Formula & Symmetry & Case & experimental value & Method & Remark & Result \\
\hline
amorphous Sb22Te40Se38 & - & - & - & r²SCAN+rVV10 & a learned potential made the glass; its conductivities tend to be high & Cahill-Pohl minimum thermal conductivity at 300 K 0.25 W/(m K); Cahill-Pohl minimum thermal conductivity at high temperature 0.25 W/(m K); longitudinal speed of sound 2.21 km/s; transverse speed of sound 1.19 km/s \\
Ti$_{5}$Co$_{6}$Ni & No. 71 & - & - & r2SCAN & - & mean Bader basin volume (Ti) 9.6 Å³; mean Bader basin volume (Co) 15.4 Å³; mean Bader basin volume (Ni) 13.3 Å³ \\
MoFeRhNi & I-4m2 & neutral Mo-on-Ni antisite, 36-atom cell & - & SOGGA11 & - & density of states within about 0.4 eV of the Fermi level 0.995 states/eV per atom; spin polarisation near the Fermi level -12.67 %; net spin moment of the cell 18.9 μB; largest spin moment on one atom 2.104 μB \\
Ga4GeSb2Te & I-42m & C on Sb's site & - & DD-RSH-CAM & - & transition level above valence band (0/-1) 0.01 eV; transition level below conduction band (0/-1) 0.91 eV \\
Cu(100)/ScN(100) interface & - & - & - & r²SCAN+rVV10 & - & shortest distance across 2.05 Å; interface dipole 1.31 eV \\
SrAu$_{2}$GeS$_{2}$Se$_{2}$ & No. 18 & P21212 order with 46% unlike pairs & - & r2SCAN & - & formation energy -0.80 eV/atom \\
Rb$_{2}$AgInBr$_{4}$ & No. 10 & - & - & optB88-vdW & - & formation energy -1.39 eV/atom \\
brucite Mg(OH)$_{2}$ & No. 164 & neutral H-site vacancy (VH), H-rich & - & r²SCAN+rVV10 & - & formation energy 2.95 eV \\
Hf$_{3}$TaRh$_{2}$ & No. 123 & - & - & vdW-DF2 & - & formation energy -0.59 eV/atom \\
NdMoBO6 & P21/c & - & - & r²SCAN+D4 & - & density 5.18 g/cm³; energy above competing phases 13 meV/atom \\
Cs$_{2}$Sr$_{2}$NpO$_{6}$ & No. 12 & 237Np Mössbauer parameters & - & r2SCAN & - & isomer shift against NpAl2 (Np) -60 mm/s \\
Mg$_{3}$In$_{2}$Sn$_{3}$ & No. 71 & - & - & PET-OMAD-S (machine-learned potential) & - & volume 23.7 Å³/atom \\
La$_{3}$Pt$_{13}$B$_{2}$ & No. 191 & - & - & r2SCAN & - & colour CIELAB (L*) 82; colour CIELAB (a*) 0.00; colour CIELAB (b*) 4; colour CIELAB (C*) 4 \\
brannerite-type CdV2O6 & C2/m & - & volume 12.01 Å³/atom (diffraction) & r2SCAN & - & volume 11.9 Å³/atom \\
Li$_{3}$Tb$_{2}$DyS$_{6}$ & No. 12 & - & - & r2SCAN & - & mean Bader basin volume (Li) 4.0 Å³; mean Bader basin volume (Tb) 15.7 Å³; mean Bader basin volume (Dy) 15.3 Å³; mean Bader basin volume (S) 31.3 Å³ \\
CsSmO2 & R-3m & - & - & r2SCAN & - & density of states within about 0.2 eV of the Fermi level 1.321 states/eV per atom; mean Fermi velocity 0.261 10⁵ m/s; spin polarisation near the Fermi level 100 %; largest spin moment on one atom 4.885 μB \\